With r²SCAN, we obtain for Gd16Bi15AlO48 (R3) a V/N of 15.5 A^3/atom.
With r²SCAN+rVV10, we obtain for L12-ordered Pt3Cu a V/N of 14.2 A^3/atom.
Calculations on Cs2SeI4 (I4/mmm) with GGA-PBEsol yield a V/N of 49.4 A^3/atom.
With GGA-PBEsol, we obtain for Zn2SnSiAs4 (I-4) a V/N of 23.1 A^3/atom.
With r²SCAN, we obtain for Mn3Co4Si (I4/mmm) a V/N of 11.2 A^3/atom.
Calculations on SrCaCo(PO4)2 (P-1) with r²SCAN+U yield a V/N of 12.6 A^3/atom.
Calculations on K2HfNbO6 (Fm-3m) with r²SCAN yield a V/N of 13.5 A^3/atom.
Calculations on La2Pd4Sb2AsP (P21/m) (2/2 SL) with HSE yield a V/N of 20.7 A^3/atom.
Calculations on MnP-type rhodium monoarsenide with vdW-DF3-opt2 yield a V/N of 15.8 A^3/atom. In the lab, it shows a volume of 15.09 Å³/atom (diffraction).
Calculations on ZrNbMn (Imma) with r²SCAN yield a V/N of 18.3 A^3/atom.
Calculations on Rb2AcNpSe4 (P2/m) with r²SCAN+rVV10 yield a V/N of 34.0 A^3/atom.
With PET-OMat-S (machine-learned potential), we obtain for NbW2Co4 (I4mm) a V/N of 13.4 A^3/atom.
With r²SCAN+rVV10, we obtain for InPaSe3 (Cmcm) a V/N of 29.7 A^3/atom.
Calculations on ThCo3 (R-3m) with r²SCAN yield a V/N of 15.2 A^3/atom.
With r²SCAN, we obtain for V5Ge (Cmmm) a V/N of 13.3 A^3/atom.
Calculations on CeGdPd2P2 (P-3m1) with r²SCAN yield a V/N of 19.8 A^3/atom.
With r²SCAN, we obtain for K2NaNpO5 (Immm) a V/N of 17.6 A^3/atom.
Calculations on MgScNO (Pbcm) (external pressure of 1.5 GPa) with GGA-PBEsol yield a V/N of 12.1 A^3/atom.
Calculations on Sr2HfH8 (C2/m) with GGA-PBEsol yield a V/N of 11.8 A^3/atom.
Calculations on Ti3MoC4 (I4/mmm) with r²SCAN yield a V/N of 10.1 A^3/atom.
Calculations on IrMn3Ag2 (Pm) ((001) in-plane biaxial strain of -3%) with r²SCAN yield a V/N of 15.4 A^3/atom.
Calculations on VSb4O12 (P1) with r²SCAN+U yield a V/N of 12.0 A^3/atom.
With PET-OMAD-S (machine-learned potential), we obtain for Sc3Pd2Ga3Si (P-62m) a V/N of 16.9 A^3/atom.
With MACE-MPA-0 (machine-learned potential), we obtain for Al3P2As (I-4m2) a V/N of 21.5 A^3/atom.
Calculations on MgZn5S2Se4 (Cm) with r²SCAN yield a V/N of 22.2 A^3/atom.
With PBEsol+D3, we obtain for CaAsH (P21/m) a V/N of 17.9 A^3/atom.
With GGA-PBEsol, we obtain for HgZn3S4 (Amm2) (Imm2 atomic arrangement) a V/N of 20.7 A^3/atom.
Calculations on CrMoSi4C6 (P3m1) with TM yield a V/N of 10.8 A^3/atom.
With r²SCAN, we obtain for NaAcPdO3 (Immm) a V/N of 14.0 A^3/atom.
Calculations on NiPt2Si3 (P212121) with r²SCAN yield a V/N of 14.1 A^3/atom.
Calculations on manganese carbonate (MnCO3) (P2/c) with r²SCAN+U yield a V/N of 10.7 A^3/atom. Measurements on MnCO3 (R-3c) find a volume of 10.32 Å³/atom (diffraction).
With r²SCAN, we obtain for ZrTi2B6 (P6/mmm) a V/N of 9.2 A^3/atom.